Simulation summary

Calculations on NbPd6Sb [P4/mmm] with r2SCAN meta-GGA yield an ε_2 at 3 eV excluding the intraband (Drude) term of 20 and an ε_2 at 5 eV excluding the intraband (Drude) term of 7.3.

Calculations on spinel cobalt orthosilicate with r2SCAN+U yield a formation energy relative to the convex hull of 25 meV atom⁻¹ and a theoretical density of 5.15 g/cc. Experiment gives it a density of 5.173 g/cm³ (γ (spinel), 296 K, X-ray diffraction).

Calculations on rhombohedral strontium zinc oxide [R-3m] with WC yield a theoretical minimum direct band gap of 2.924 eV. In the lab, SrZnO2 (Pnma) shows a band gap of 3.95 eV (nanostructure, optical absorption edge).

Calculations on orthorhombic Sr3Mg2In3 [Cmcm] with r2SCAN meta-GGA yield a position of the reflectivity dip of 450 nm and a reflectivity at the dip wavelength of 46 %.

With DFT-LDA, we obtain for the point defect Vac(Al) (q = 0) in chalcopyrite silver aluminum sulfide [I-42d] (40-atom simulation cell) (remark: doubtful) a theoretical widest DOS gap near the Fermi level E_F of 1.695 eV. Experiment gives undoped AgAlS2 (I-42d) a band gap of 3.13 eV (single crystal, room-temperature gap).

With r2SCAN + SOC, we obtain for p-type transport in tetragonal zinc tin arsenide [P-4m2] (remark: The undoped crystal's own electrons and holes change the coefficient by 10 μV/K or more up to 10¹⁸ per cm³ at 300 K, up to 10¹⁹ at 600 K and up to 10²⁰ at 900 K, and the second set's often at heavier doping and lower temperature too. Those values, of which some even have their sign reversed, hang on the gap, and on giving electrons and holes the same relaxation time. r2SCAN usually makes a gap too narrow. HSE06 gives these bands a gap of 0.42 eV) a thermopower S with 1e+18 carriers/cm³ at 900 K of -95 uV/K, a thermopower S with 1e+19 carriers/cm³ at 900 K of 30 uV/K, a thermopower S with 1e+20 carriers/cm³ at 900 K of 226 uV/K and a thermopower S with 1e+21 carriers/cm³ at 900 K of 104 uV/K.

With r2SCAN meta-GGA, we obtain for Gd2O2(CN2) [P-3m1] a formation energy relative to the convex hull of 0.0 meV atom⁻¹, an atomisation energy per atom of 6.73 eV/atom and a theoretical density of 6.31 g/cc.

With r2SCAN with HSE06 band edges, we obtain for the point defect Vac(Ir) in ullmannite-type IrSbSe (remark: further charges may be stable) a (2−/3−) triple acceptor level above the valence band of 1.34 eV and a (2−/3−) triple acceptor level below the conduction band of 0.56 eV.

Calculations on η-TiNi3 [P63/mmc] with r2SCAN meta-GGA yield a width of the hyperbolic energy window of 0.00 eV, a chroma in the L*a*b* color space of 2, a L* of 86, a CIELAB red–green component of -1, a b* (yellowness/blueness) of -1 and a minimum ħω_p over polarizations of 1.87 eV.

Calculations on triclinic C14H11ClF3N [P-1] with r2SCAN+rVV10 yield a n(Cl 3p) per atom summed over filled states of 5.7, an occupied Cl 3p band center relative to the valence band maximum of -0.34 eV, a n(F 2p) per atom summed over filled states of 5.2 and an occupied F 2p band center relative to the valence band maximum of -6.24 eV.

Calculations on orthorhombic BaCaSn2O6 [Pmn21] with r2SCAN meta-GGA yield an electric field gradient (EFG) V_zz at barium nuclei of -7.17 ×10²¹ V/m², a Ba-site field-gradient asymmetry parameter of 0.23, an absolute value of eQV_zz/h at the barium nucleus of 40.9 MHz, a Ba NQR frequency ν_NQR (highest line) of 20.6 MHz, an electric field gradient (EFG) V_zz at calcium nuclei of -1.51 ×10²¹ V/m² and a Ca-site field-gradient asymmetry parameter of 0.29.

Calculations on tetragonal In2GaAlSb4 [P-4m2] with r2SCAN+rVV10 yield a hole effective mass m_h* harmonically averaged over directions of 0.073 m0.

With r2SCAN+U, we obtain for orthorhombic Be4NiO5 [Pmn21] a bulk modulus B of 211 GPa.

Calculations on orthorhombic Ti2RhIr [Cmmm] with r2SCAN meta-GGA yield a mean Bader charge on titanium atoms of 1.49 e, a mean Bader charge on rhodium atoms of -1.27 e and a mean Bader charge on iridium atoms of -1.72 e.

Calculations on tetragonal K2BaBiH [P4/mmm] with r2SCAN+rVV10 yield an E_form of -0.68 eV/atom.

With r2SCAN meta-GGA, we obtain for Fe5Pt6Ge [Immm] a ρλ product along the least favorable axis of 15.8 ×10⁻¹⁶ Ω m² and a charge-current spin polarization P_j of 57 %.

Calculations on TiVO4 [C2/m] with PBEsol+U yield a max. polar LO freq. of 1010 cm^-1.

Calculations on the (Mg(Al)–Ge(Al)) defect complex in wurtzite aluminum nitride [P63mc] with HSE06 hybrid DFT yield a metastable (1−/2−) double acceptor level above the valence band of 4.77 eV and a metastable (1−/2−) double acceptor level below the conduction band of 0.83 eV.

With r2SCAN meta-GGA, we obtain for orthorhombic Dy3NiSi2 [Pnma] an elastic stiffness constant C11 of 160 GPa, an elastic stiffness constant C12 of 57.1 GPa, an elastic stiffness constant C13 of 53.2 GPa, an elastic stiffness constant C22 of 151 GPa, an elastic stiffness constant C23 of 65.3 GPa and an elastic stiffness constant C33 of 111 GPa.

Calculations on monoclinic Fr2Rb2CuAg3Te4 [Cm] with r2SCAN+rVV10 yield an E_form of -0.71 eV/atom.

With vdW-DF3-opt1, we obtain for tetragonal Y2ScInN4 [P4/mmm] ((001) in-plane biaxial strain of +3%) a lowest zone-centre optic mode frequency (negative when imaginary) of -240.7 cm^-1.

Calculations on SnICl [Pnma] with r2SCAN+rVV10 yield a theoretical density of 4.90 g/cc, a decomposition energy (negative if stable) of -17 meV atom⁻¹ and an atomisation energy per atom of 2.94 eV/atom.

Calculations on monoclinic CsTlSiTeSe2 [C2/m] with r2SCAN+rVV10 yield an electric field gradient (EFG) V_zz at cesium nuclei of 3.95 ×10²¹ V/m², a Cs-site field-gradient asymmetry parameter of 0.67, an absolute value of eQV_zz/h at the cesium nucleus of 0.327 MHz, a Cs NQR frequency ν_NQR (highest line) of 0.067 MHz, an electric field gradient (EFG) V_zz at thallium nuclei of 17.5 ×10²¹ V/m² and a Tl-site field-gradient asymmetry parameter of 0.90.

With r2SCAN+rVV10, we obtain for a Ba3SnO(110)/TiAl3(112) junction a work of interfacial separation of 0.867 J m⁻², a minimum interfacial distance of 3.14 Å and a V_CPD of -2.41 eV.

With HSE06+D3(BJ), we obtain for C30H15IN9 [P1] a maximum atom-resolved spin moment of 0.092 μB.

Calculations on triclinic CsIn2ZrCl8 [P-1] with r2SCAN+rVV10 yield an electric field gradient (EFG) V_zz at cesium nuclei of -3.83 ×10²¹ V/m², a Cs-site field-gradient asymmetry parameter of 0.89, an absolute value of eQV_zz/h at the cesium nucleus of 0.318 MHz, a Cs NQR frequency ν_NQR (highest line) of 0.062 MHz, an electric field gradient (EFG) V_zz at indium nuclei of -15.8 ×10²¹ V/m² and an In-site field-gradient asymmetry parameter of 0.23.

With r2SCAN+rVV10, we obtain for Rb2GeSe3 [P-1] a distance between the nearest germanium and selenium atoms of 2.30 Å and a distance between the nearest rubidium and selenium atoms of 3.38 Å.

Calculations on the (11-20) surface of V4CP2 [P-62m] (ending in 2 P over 2 V and, on the other side, ending in 2 V over 3 P) with r2SCAN meta-GGA yield an averaged surface energy E_surf of 2.12 J m⁻² and a mean direction-averaged surface stress (tensile positive) of 2.0 N/m.

Calculations on K2Sn2O3 [I213] with r2SCAN shifted to the HSE06 gap yield a n_∞ of 2.13, a high-frequency dielectric constant of 4.54, a n at 589 nm of 2.39, an optical absorption edge at 1 μm⁻¹ (direct transitions only) of 1.91 eV, a theoretical absorption onset energy minus bandgap of 0.05 eV and an optical absorption edge at 10 μm⁻¹ (direct transitions only) of 3.03 eV.

Calculations on Rb2KTaSe4 [I-42m] with r2SCAN+rVV10 yield a formation energy relative to the convex hull of 37 meV atom⁻¹, an atomisation energy per atom of 4.02 eV/atom, a theoretical density of 4.36 g/cc and a DFT+SOC formation energy of -1.299 eV/atom.

Calculations on cubic Ag7AsS6 [P213] with HSE06 hybrid DFT yield a theoretical band gap of 1.50 eV.

Calculations on triclinic CH2N4 [P1] with r2SCAN+rVV10 yield a n(C 2p) per atom summed over filled states of 2.6, an occupied C 2p band center relative to the valence band maximum of -4.45 eV, a n(H 1s) per atom summed over filled states of 0.6, an occupied H 1s band center relative to the valence band maximum of -6.54 eV, a n(N 2p) per atom summed over filled states of 3.4 and an occupied N 2p band center relative to the valence band maximum of -3.40 eV.